Simulation summary

Crystal & Space group & System & Functional & Bulk modulus [GPa] & measured \\
\hline
orthorhombic Sr$_{3}$Cu$_{4}$Ge$_{4}$ & Immm & - & DFT-r2SCAN & 68 & - \\
monoclinic Nb$_{3}$GaSi$_{5}$ & C2 & - & DFT-r2SCAN & 176 & - \\
NbC & Fm-3m & on the lattice of HfC & DFT-PBEsol & 198 & NbC (Fm-3m): bulk modulus = 281 GPa (powder, synchrotron X-ray diffraction in a diamond anvil cell to 38 GPa) \\
Cs2HgCl4 & Pnma & - & r2SCAN+D4, Reuss's bound, as under hydrostatic pressure & 10 & - \\
Ti3TaRu4 & I4/mmm & - & DFT-r2SCAN & 242 & - \\
orthorhombic Pt$_{2}$AlO$_{6}$ & Pnnm & - & DFT-r2SCAN & 187 & - \\
monoclinic Sn$_{6}$Te$_{3}$Se$_{2}$S & C2/m & - & r2SCAN+rVV10 & 52 & - \\
CrZrV2O6 & R3 & - & DFT-r2SCAN & 203 & - \\
La5Al9 & R-3m & - & DFT-r2SCAN & 65 & - \\
orthorhombic MnFe$_{4}$Ga & Cmmm & - & DFT-PBEsol & 206 & - \\
rhombohedral CaCrF$_{6}$ & R$\bar{3}$ & - & r2SCAN+U & 12 & - \\
rhombohedral Sc$_{4}$PdNi$_{2}$Zn & R$\bar{3}$m & - & DFT-PBEsol & 110 & - \\
tetragonal Sr$_{2}$Ag$_{3}$In$_{4}$Sn & P$\bar{4}$m2 & - & DFT-r2SCAN & 51 & - \\
tetragonal Ti$_{2}$MnNiPd$_{2}$Al$_{2}$ & P$\bar{4}$m2 & - & DFT-r2SCAN & 181 & - \\
cubic ZrFe$_{4}$Ni & F$\bar{4}$3m & - & DFT-r2SCAN & 158 & - \\
MgZnFe4O8 & R3m & - & r2SCAN+U & 183 & - \\
rhombohedral Lu$_{3}$InS$_{6}$ & R3 & - & DFT-PBEsol & 80 & - \\
tetragonal NbPd & P4/nmm & - & PET-MAD-S 1.6 (machine-learned potential) & 178 & - \\
monoclinic Tm$_{5}$Re$_{2}$O$_{12}$ & C2/m & - & DFT-r2SCAN & 190 & - \\
rhombohedral ScNbTe$_{3}$ & R3m & - & DFT-PBEsol & 31 & - \\
ZrRh6Ge4 & P-6m2 & - & DFT-r2SCAN & 210 & - \\
CuAu-type NbIr & - & - & SCAN & 292 & bulk modulus = 301 GPa (CuAu type) \\
orthorhombic BiMoO$_{4}$ & Pnc2 & - & r2SCAN+U & 112 & - \\
MgCo2S4 & Fd-3m & - & DFT-r2SCAN & 107 & - \\